Calculated properties

[DFT-r2SCAN] IrPd2Sn4 [No. 166]: bulk modulus K = 113 GPa
[r2SCAN+D3(BJ)] SeOCl2 [No. 11]: bulk modulus K = 10 GPa
[r2SCAN+U] MnInTaO6 [P42nm]: bulk modulus K = 222 GPa
[DFT-r2SCAN] CoPt9Zn2 [No. 123]: bulk modulus K = 241 GPa
[MACE-MPA-0 (machine-learned potential)] CaOsPtSi2 [No. 119]: bulk modulus K = 137 GPa
[DFT-r2SCAN] MgIn2Cl4 [No. 55]: bulk modulus K = 13 GPa
[DFT-r2SCAN] ZrZnAl [No. 74]: bulk modulus K = 118 GPa
[DFT-r2SCAN] TaNbMoFe [No. 216]: bulk modulus K = 203 GPa
[DFT-PBEsol] Ta4AlC3 [P63/mmc]: bulk modulus K = 249 GPa [observed: bulk modulus = 261 GPa (powder, anvil cell compression)]
[HISS] EuCa2Zn2 [No. 65]: bulk modulus K = 23 GPa
[DFT-r2SCAN] ScPd2In2 [No. 164]: bulk modulus K = 107 GPa
[PET-MAD-S 1.6 (machine-learned potential)] Mg2ZrSc5Ru4 [No. 139]: bulk modulus K = 76 GPa
[DFT-r2SCAN] Sr2Hf3O8 [C2/m]: bulk modulus K = 119 GPa
[r2SCAN+U] U2O3 (uranium(III) oxide) [No. 164]: bulk modulus K = 125 GPa
[DFT-r2SCAN] Hf4GeC2S [P-6m2]: bulk modulus K = 171 GPa
[DFT-r2SCAN] Mn3CoB4 [No. 6]: bulk modulus K = 260 GPa